DFT results

- C$_{13}$H$_{6}$F$_{5}$NO$_{2}$ [P$\bar{1}$]: r²SCAN+rVV10 effective electron mass at 36° to the [11$\bar{1}$] direction 2.0 m₀, electron effective mass along [1$\bar{1}$0] 3.1 m₀, electron effective mass m$_{e}$* at 10° from the (001) normal 14 m₀
- TiSn3O8 [Immm], Dy on Sn's site, site 2b at 0 0.5 0.5: HSE06 (remark: further charges may be stable; 4f levels left out) (+/0) charge transition level above the VBM 0.05 eV, (+/0) charge transition level below the CBM 3.73 eV, (0/−) charge transition level above the VBM 0.42 eV, (0/−) charge transition level below the CBM 3.37 eV
- InSbTe$_{4}$(010) slab [C2/m], 6.5 Å thin film: r²SCAN surface ionization potential (IP) 5.00 eV
- Sr$_{2}$SnO$_{4}$ (distrontium stannate) [Pbam], neutral V$_\text{Sn}$ center, 28-atom simulation cell: LDA computed max. energy gap near E$_{F}$ 1.982 eV, computed E$_{gap}$ (HOMO-LUMO) 0.000 eV [experimental value: undoped Sr2SnO4 (Cmce): optical gap 4.6 eV (roughly, at an unstated temperature, by optical absorption)]
- C12H9NO3 [P-1]: r²SCAN+rVV10 H–O nearest-neighbor distance 0.97 angstrom, C–H nearest-neighbor distance 1.08 angstrom, NN C–C separation 1.22 angstrom, O–N nearest-neighbor distance 1.22 angstrom
- Al$_{2}$Si$_{2}$O$_{7}$ [C2/c], Ti$_\text{Al}$ center, at the chemical potential limit most favorable to the defect: r²SCAN with HSE06 band edges formation energy at the VBM for charge state +1 -2.94 eV, formation energy at the VBM for charge state -1 7.31 eV, formation energy at the VBM for charge state -2 13.16 eV, formation energy at the VBM for charge state -3 21.20 eV
- Ti$_{2}$Pd$_{2}$Sn [R$\bar{3}$m]: r²SCAN number of electrons in occupied 3d states per Ti atom 2.8, occupied Ti 3d band centre relative to E$_{F}$ -1.81 eV, number of electrons in occupied 4d states per Pd atom 9.3, occupied Pd 4d band centre relative to E$_{F}$ -3.64 eV, number of electrons in occupied 5s states per Sn atom 1.3, occupied Sn 5s band centre relative to E$_{F}$ -8.38 eV
- non-crystalline W$_{25}$O$_{75}$, Sb$_\text{W}$ center, site-averaged: HSE06 (remark: this method failed its lab check; a learned potential made the glass) (−/3−) charge transition level above the VBM 2.96 eV, (−/3−) charge transition level below the CBM 0.81 eV
- amorphous Hf64La36 oxynitride with 28% N: r²SCAN+rVV10 (remark: a learned potential made the glass) average Hf Born effective charge Z* 4.62 e, average La Born effective charge Z* 4.25 e, average N Born effective charge Z* -3.21 e, average O Born effective charge Z* -2.66 e
- Mg$_{3}$Ga$_{2}$O$_{4}$ [C2/m]: r²SCAN formation energy from the elements -2.32 eV atom⁻¹
- BaRuGe [P4/nmm]: r²SCAN+rVV10 unscreened free-electron (Drude) plasma energy 1.34 eV, smallest principal value of unscreened ħω_p 1.10 eV, lowest plasmon energy 11.41 eV, solar absorptance α$_{s}$ (opaque) 53 %, visible light transmission (VLT) through a 10 nm film 34 %, hyperbolic window width 0.00 eV
- Al4N3P [Cm]: AM05 electron band mass 0.27 m₀